When Li8Te3O in Pm-3m is calculated with PET-MAD-S 1.6 (machine-learned potential), the volume is 18.5 A^3/atom.
We ran LDA on 3R-moly disulfide in R3m and found that its calculated bandgap is 0.68 eV.
When Ba$_{2}$EuAu$_{2}$ in P$\bar{3}$m1 is calculated with PBE, the largest local moment is 6.80 Bohr magnetons, the spontaneous magnetization is 0.40 T, the magnitude of the spin polarization at the Fermi level is 29 % and the ferromagnetic stabilization energy relative to the lowest competing magnetic order is 9 meV per magnetic atom.
We ran vdW-DF-cx on TaO$_{2}$I in Cmcm and found that its volume is 19.0 A^3/atom.
When half-Heusler HfNiSi (at 4 GPa) is calculated with PET-OMat-S (machine-learned potential), the lowest Γ-point phonon frequency excluding acoustic modes (imaginary reported as negative) is 250.0 cm^-1, the Tr(κ$_{L}$)/3 at 300 K is 38.57 W/(m·K) and the isotopically pure lattice thermal conductivity κ$_{pure}$ at 300 K, averaged over x, y and z is 39.31 W/(m·K).
When Li$_{2}$GaGe in Fm$\bar{3}$m is calculated with PBE, the net magnetization is 0.00 Bohr magnetons per atom.
We ran WC on a sheet of Al4TeSeS2 and found that its calculated bandgap is 1.34 eV.
We ran rev-vdW-DF2 on indium(II) sulfide (InS) in C2/m and found that its net magnetization is 0.00 Bohr magnetons per atom.
When K$_{2}$HBr in P4/mmm is calculated with PBEsol, the mean high-frequency relative permittivity is 2.703, the directionally averaged long-wavelength refractive index is 1.644 and the birefringence (n$_{e}$ − n$_{o}$) is -0.004.
When zinc carbodiimide (ZnCN$_{2}$) in I$\bar{4}$m2 is calculated with DD-RSH-CAM with spin-orbit coupling, the calculated bandgap is 5.67 eV. Experiment gives ZnCN2 (I-42d) a band gap of 4.32 eV (indirect gap).
When an ultrathin sheet of In₄TeSSe₂ in Cm (2L) is calculated with PET-OMat-S+D3(BJ) (machine-learned potential), the cleavage energy is 0.31 J m⁻².
When TiCoGe in P-62m is calculated with r²SCAN, the largest local moment is 1.17 Bohr magnetons, the spontaneous magnetization is 0.00 T, the magnitude of the spin polarization at the Fermi level is 0.0 % and the ferromagnetic stabilization energy relative to the lowest competing magnetic order is -81 meV per magnetic atom.
When Li2CdB2 in P-6m2 is calculated with r²SCAN, the density is 3.78 g/cm³, the energy relative to the most stable decomposition products is 59 meV per atom, the cohesion energy is 3.52 eV/atom and the total DOS at the Fermi energy is 0.19 per eV per atom.
When Cs$_{2}$RuH$_{6}$Te in Cm is calculated with r²SCAN, the net magnetization is 0.00 Bohr magnetons per atom.
We ran LDA on Sr$_{4}$TeO$_{3}$ in Pm$\bar{3}$m and found that its volume is 22.2 A^3/atom.
When NaCrSiO$_{4}$ in Imma is calculated with r2SCAN+U, the ΔE$_{f}$ is -2.50 eV/atom.
We ran r2SCANh on potassium ferrate(V) (K$_{3}$FeO$_{4}$) in Pnma and found that its calculated E$_{g}$^dir is 1.82 eV and its density is 2.95 g/cm³.
We ran PBEsol on AlB2-type yttrium diboride in P6/mmm and found that its volume is 11.8 A^3/atom. Measurements on YB2 (P6/mmm) find a volume of 12.12 Å³/atom (diffraction).
When monoclinic brownmillerite KBiFe$_{2}$O$_{5}$ is calculated with r2SCAN+U, the density is 5.38 g/cm³ and the energy relative to the most stable decomposition products is -7 meV per atom.
When Ru3Rh3Ge8 in I-4 is calculated with r²SCAN, the net transport spin polarization along the majority-spin direction is 0.0 %, the lowest Drude plasma frequency in any crystal direction is 1.63 eV, the largest principal plasma frequency is 2.45 eV, the ρλ is 32.0 10⁻¹⁶ Ω m², the best-axis resistivity scaling figure of merit ρ$_{0}$ × λ is 22.9 10⁻¹⁶ Ω m² and the resistivity–mean free path product along the least favorable axis is 40.0 10⁻¹⁶ Ω m².
We ran r2SCAN+U on CuMnMoO$_{5}$ in C2/c and found that its calculated bandgap is 0.82 eV.
We ran PBE on GdPtZn in Pnma and found that its calculated bandgap is 0.00 eV.
We ran r²SCAN on CsLaGeTe4 in P21 and found that its density is 4.99 g/cm³, its energy relative to the most stable decomposition products is -15 meV per atom and its cohesion energy is 3.59 eV/atom.
When zinc blende aluminium arsenide is calculated with PBEsol, the compression modulus is 72 GPa. Experiment gives AlAs (F-43m) a bulk modulus of 77.2 GPa.